According to PET-OMAD-S (machine-learned potential), TaW2 [No. 139] has a wavenumber of the lowest-lying optical phonon at the Brillouin zone centre (negative if imaginary) of 153.8 1/cm, an average linear CTE at room temperature of 5.295 ×10⁻⁶ K⁻¹, a Grüneisen γ(300 K) of 1.636, a Cp at room temperature of 72.12 J/(mol K) and an entropy at 298.15 K of 103.77 J/(mol K). According to PBEsol, AgAl3 [No. 123] has a wavenumber of the lowest-lying optical phonon at the Brillouin zone centre (negative if imaginary) of 76.69 1/cm, an average linear CTE at room temperature of 18.98 ×10⁻⁶ K⁻¹, an in-plane (⊥ c) coefficient of linear thermal expansion at room temperature of 19.82 ×10⁻⁶ K⁻¹, a linear thermal expansion coefficient parallel to the c axis at room temperature of 17.30 ×10⁻⁶ K⁻¹, a Grüneisen γ(300 K) of 2.207 and a Cp at room temperature of 97.40 J/(mol K). According to PET-OMAD-S (machine-learned potential), NiCuAl [No. 156] has a wavenumber of the lowest-lying optical phonon at the Brillouin zone centre (negative if imaginary) of 114.4 1/cm, an average linear CTE at room temperature of 14.36 ×10⁻⁶ K⁻¹, an in-plane (⊥ c) coefficient of linear thermal expansion at room temperature of 14.06 ×10⁻⁶ K⁻¹, a linear thermal expansion coefficient parallel to the c axis at room temperature of 14.95 ×10⁻⁶ K⁻¹, a Grüneisen γ(300 K) of 1.959 and a Cp at room temperature of 69.75 J/(mol K). At the PBEsol level, indium(III) nitride (InN) (3 GPa) shows a wavenumber of the lowest-lying optical phonon at the Brillouin zone centre (negative if imaginary) of 81.82 1/cm, an average linear CTE at room temperature of 3.088 ×10⁻⁶ K⁻¹, an in-plane (⊥ c) coefficient of linear thermal expansion at room temperature of 3.171 ×10⁻⁶ K⁻¹, a linear thermal expansion coefficient parallel to the c axis at room temperature of 2.924 ×10⁻⁶ K⁻¹, a Grüneisen γ(300 K) of 0.649 and a Cp at room temperature of 38.82 J/(mol K). Experiment gives InN (P63mc) at ambient pressure a linear thermal expansion coefficient of 3.8 10⁻⁶/K (in the basal plane, 295 K), a linear thermal expansion coefficient of 2.9 10⁻⁶/K (along c, 295 K) and a heat capacity of 41.2 J/(mol K) (298 K). Experiment gives InN (wurtzite, P63mc) at ambient pressure a linear thermal expansion coefficient of 3.8 10⁻⁶/K (298 K). At the PBEsol level, WMo2 [No. 139] shows a wavenumber of the lowest-lying optical phonon at the Brillouin zone centre (negative if imaginary) of 162.3 1/cm, an average linear CTE at room temperature of 4.796 ×10⁻⁶ K⁻¹, an in-plane (⊥ c) coefficient of linear thermal expansion at room temperature of 4.778 ×10⁻⁶ K⁻¹, a linear thermal expansion coefficient parallel to the c axis at room temperature of 4.832 ×10⁻⁶ K⁻¹, a Grüneisen γ(300 K) of 1.676 and a Cp at room temperature of 71.55 J/(mol K). At the PET-OMAD-S (machine-learned potential) level, zinc(II) oxide (ZnO) (8 GPa) shows a wavenumber of the lowest-lying optical phonon at the Brillouin zone centre (negative if imaginary) of 76.11 1/cm, an average linear CTE at room temperature of 0.540 ×10⁻⁶ K⁻¹, a Grüneisen γ(300 K) of 0.100, a Cp at room temperature of 39.26 J/(mol K) and an entropy at 298.15 K of 45.14 J/(mol K). Measurements on ZnO (P63mc) at ambient pressure find a standard entropy of 43.64 J/(mol K) (single crystal, 298.15 K, calorimetry). Measurements on ZnO (hexagonal, P63mc) at ambient pressure find a linear thermal expansion coefficient of 6.77 10⁻⁶/K (298 to 1273 K). Measurements on ZnO (wurtzite, P63mc) at ambient pressure find a Grüneisen parameter of 0.806 (single crystal, 293 K, ultrasonic pulse). Measurements on ZnO (zincite, P63mc) at ambient pressure find a heat capacity of 40.25 J/(mol K) (298 K). According to PET-OMAD-S (machine-learned potential), BaCuSF [P4/nmm] has a wavenumber of the lowest-lying optical phonon at the Brillouin zone centre (negative if imaginary) of 54.88 1/cm, an average linear CTE at room temperature of 19.02 ×10⁻⁶ K⁻¹, a Grüneisen γ(300 K) of 1.718, a Cp at room temperature of 96.80 J/(mol K) and an entropy at 298.15 K of 143.76 J/(mol K). At the PBEsol level, rhombohedral aluminium fluoride (AlF3) shows a wavenumber of the lowest-lying optical phonon at the Brillouin zone centre (negative if imaginary) of 97.58 1/cm, an average linear CTE at room temperature of 20.41 ×10⁻⁶ K⁻¹, an in-plane (⊥ c) coefficient of linear thermal expansion at room temperature of 29.35 ×10⁻⁶ K⁻¹, a linear thermal expansion coefficient parallel to the c axis at room temperature of 2.533 ×10⁻⁶ K⁻¹, a Grüneisen γ(300 K) of 0.713 and a Cp at room temperature of 75.92 J/(mol K). In experiments on AlF3 (R-3c), the heat capacity is 74.85 J/(mol K) (α, 298 K). At the PET-OMAD-S (machine-learned potential) level, Pd2In3 [No. 164] shows a wavenumber of the lowest-lying optical phonon at the Brillouin zone centre (negative if imaginary) of 87.39 1/cm, an average linear CTE at room temperature of 15.30 ×10⁻⁶ K⁻¹, an in-plane (⊥ c) coefficient of linear thermal expansion at room temperature of 17.14 ×10⁻⁶ K⁻¹, a linear thermal expansion coefficient parallel to the c axis at room temperature of 11.63 ×10⁻⁶ K⁻¹, a Grüneisen γ(300 K) of 2.258 and a Cp at room temperature of 124.95 J/(mol K). According to PET-OMAD-S (machine-learned potential), hexagonal La2O2S [P-3m1] (at 16 GPa) has a wavenumber of the lowest-lying optical phonon at the Brillouin zone centre (negative if imaginary) of 110.7 1/cm, an average linear CTE at room temperature of 6.975 ×10⁻⁶ K⁻¹, a Grüneisen γ(300 K) of 1.391, a Cp at room temperature of 108.95 J/(mol K) and an entropy at 298.15 K of 125.65 J/(mol K). As measured, La2O2S (hexagonal, P-3m1) at ambient pressure has a linear thermal expansion coefficient of 3 10⁻⁶/K (single crystal, in the basal plane). At the PET-OMAD-S (machine-learned potential) level, ruthenium metal (Ru) shows a wavenumber of the lowest-lying optical phonon at the Brillouin zone centre (negative if imaginary) of 207.0 1/cm, an average linear CTE at room temperature of 5.767 ×10⁻⁶ K⁻¹, an in-plane (⊥ c) coefficient of linear thermal expansion at room temperature of 3.927 ×10⁻⁶ K⁻¹, a linear thermal expansion coefficient parallel to the c axis at room temperature of 9.448 ×10⁻⁶ K⁻¹, a Grüneisen γ(300 K) of 1.966 and a Cp at room temperature of 23.18 J/(mol K). Experimentally, it has a linear thermal expansion coefficient of 6.4 10⁻⁶/K (298 K), a linear thermal expansion coefficient of 6.7 10⁻⁶/K (hcp, in the basal plane, 300 K), a linear thermal expansion coefficient of 8.8 10⁻⁶/K (hexagonal, along c, 323 K) and a heat capacity of 24.06 J/(mol K) (hcp, 298 K). At the PET-OMAD-S (machine-learned potential) level, M'-type yttrium tantalate (YTaO4) shows a wavenumber of the lowest-lying optical phonon at the Brillouin zone centre (negative if imaginary) of 119.2 1/cm, an average linear CTE at room temperature of 8.137 ×10⁻⁶ K⁻¹, a Grüneisen γ(300 K) of 1.331, a Cp at room temperature of 115.68 J/(mol K) and an entropy at 298.15 K of 115.74 J/(mol K). Experimentally, it has a standard entropy of 115.6 J/(mol K) (M' monoclinic, powder, 298 K, cryogenic heat capacity measurements). Experimentally, YTaO4 (C2/c) has a linear thermal expansion coefficient of 10 10⁻⁶/K (polycrystal, 298 to 1673 K, push-rod dilatometry). At the PBEsol level, arsenopyrite (iron sulfarsenide) (FeAsS) shows a wavenumber of the lowest-lying optical phonon at the Brillouin zone centre (negative if imaginary) of 142.8 1/cm, an average linear CTE at room temperature of 7.145 ×10⁻⁶ K⁻¹, a Grüneisen γ(300 K) of 1.398, a Cp at room temperature of 63.78 J/(mol K) and an entropy at 298.15 K of 61.14 J/(mol K). In the lab, it shows a linear thermal expansion coefficient of 10.3 10⁻⁶/K (300 to 673 K, in situ synchrotron X-ray diffraction), a heat capacity of 68.43 J/(mol K) (298.15 K, calorimetry from 5 K to above 600 K) and a standard entropy of 68.49 J/(mol K) (298.15 K, integrated low-temperature calorimetric heat capacity). At the PBEsol level, ordered Cd0.5Hg0.5Se [No. 160] shows a wavenumber of the lowest-lying optical phonon at the Brillouin zone centre (negative if imaginary) of 24.55 1/cm, an average linear CTE at room temperature of 3.689 ×10⁻⁶ K⁻¹, a Grüneisen γ(300 K) of 0.409, a Cp at room temperature of 48.40 J/(mol K) and an entropy at 298.15 K of 92.42 J/(mol K). At the PET-OMAD-S (machine-learned potential) level, pyrite-type osmium disulfide (OsS2) shows a wavenumber of the lowest-lying optical phonon at the Brillouin zone centre (negative if imaginary) of 134.6 1/cm, an average linear CTE at room temperature of 6.264 ×10⁻⁶ K⁻¹, a Grüneisen γ(300 K) of 1.554, a Cp at room temperature of 63.66 J/(mol K) and an entropy at 298.15 K of 63.93 J/(mol K). When it is measured, the heat capacity is 62.18 J/(mol K) (cubic, 298 K) and the standard entropy is 54.392 J/(mol K) (298 K). According to PET-OMAD-S (machine-learned potential), LiCu2Si [No. 225] has a wavenumber of the lowest-lying optical phonon at the Brillouin zone centre (negative if imaginary) of 130.9 1/cm, an average linear CTE at room temperature of 19.87 ×10⁻⁶ K⁻¹, a Grüneisen γ(300 K) of 2.040, a Cp at room temperature of 90.52 J/(mol K) and an entropy at 298.15 K of 111.16 J/(mol K). At the PBEsol level, RbLaO2 [No. 166] shows a wavenumber of the lowest-lying optical phonon at the Brillouin zone centre (negative if imaginary) of 62.18 1/cm, an average linear CTE at room temperature of 13.57 ×10⁻⁶ K⁻¹, an in-plane (⊥ c) coefficient of linear thermal expansion at room temperature of 9.954 ×10⁻⁶ K⁻¹, a linear thermal expansion coefficient parallel to the c axis at room temperature of 20.80 ×10⁻⁶ K⁻¹, a Grüneisen γ(300 K) of 1.450 and a Cp at room temperature of 92.32 J/(mol K). At the PBEsol level, PtCu2 [No. 227] shows a wavenumber of the lowest-lying optical phonon at the Brillouin zone centre (negative if imaginary) of 56.63 1/cm, an average linear CTE at room temperature of 13.99 ×10⁻⁶ K⁻¹, a Grüneisen γ(300 K) of 2.763, a Cp at room temperature of 73.68 J/(mol K) and an entropy at 298.15 K of 109.47 J/(mol K). At the PET-OMAD-S (machine-learned potential) level, MoW2 [No. 139] shows a wavenumber of the lowest-lying optical phonon at the Brillouin zone centre (negative if imaginary) of 143.8 1/cm, an average linear CTE at room temperature of 5.263 ×10⁻⁶ K⁻¹, an in-plane (⊥ c) coefficient of linear thermal expansion at room temperature of 5.214 ×10⁻⁶ K⁻¹, a linear thermal expansion coefficient parallel to the c axis at room temperature of 5.361 ×10⁻⁶ K⁻¹, a Grüneisen γ(300 K) of 1.788 and a Cp at room temperature of 71.31 J/(mol K). According to PET-OMAD-S (machine-learned potential), Li2PdGa [No. 216] has a wavenumber of the lowest-lying optical phonon at the Brillouin zone centre (negative if imaginary) of 158.0 1/cm, an average linear CTE at room temperature of 19.20 ×10⁻⁶ K⁻¹, a Grüneisen γ(300 K) of 1.561, a Cp at room temperature of 90.20 J/(mol K) and an entropy at 298.15 K of 112.68 J/(mol K). At the PET-OMAD-S (machine-learned potential) level, InGaAl2N4 [No. 111] shows a wavenumber of the lowest-lying optical phonon at the Brillouin zone centre (negative if imaginary) of 140.7 1/cm, an average linear CTE at room temperature of 3.280 ×10⁻⁶ K⁻¹, a Grüneisen γ(300 K) of 0.705, a Cp at room temperature of 138.16 J/(mol K) and an entropy at 298.15 K of 122.88 J/(mol K). According to PBEsol, scheelite-type strontium molybdate (SrMoO4) has a wavenumber of the lowest-lying optical phonon at the Brillouin zone centre (negative if imaginary) of 90.33 1/cm, an average linear CTE at room temperature of 12.54 ×10⁻⁶ K⁻¹, a Grüneisen γ(300 K) of 1.217, a Cp at room temperature of 116.70 J/(mol K) and an entropy at 298.15 K of 135.96 J/(mol K). Experiment gives it a linear thermal expansion coefficient of 11.5 10⁻⁶/K (powder, 298 to 1273 K, high-temperature X-ray diffraction), a Grüneisen parameter of 1.034 (Hill average from single-crystal elastic constants, ultrasonic pulse), a heat capacity of 27.982 cal/(mol K) (298 K) and a standard entropy of 128.9 J/(mol K) (tetragonal, 298 K). At the PET-OMAD-S (machine-learned potential) level, ordered Cd0.5Zn0.5Te [No. 115] shows a wavenumber of the lowest-lying optical phonon at the Brillouin zone centre (negative if imaginary) of 33.72 1/cm, an average linear CTE at room temperature of 6.648 ×10⁻⁶ K⁻¹, a Grüneisen γ(300 K) of 0.665, a Cp at room temperature of 48.62 J/(mol K) and an entropy at 298.15 K of 88.68 J/(mol K). According to PET-OMAD-S (machine-learned potential), half-Heusler YNiBi [F-43m] has a wavenumber of the lowest-lying optical phonon at the Brillouin zone centre (negative if imaginary) of 147.9 1/cm, an average linear CTE at room temperature of 12.39 ×10⁻⁶ K⁻¹, a Grüneisen γ(300 K) of 1.753, a Cp at room temperature of 73.41 J/(mol K) and an entropy at 298.15 K of 113.28 J/(mol K).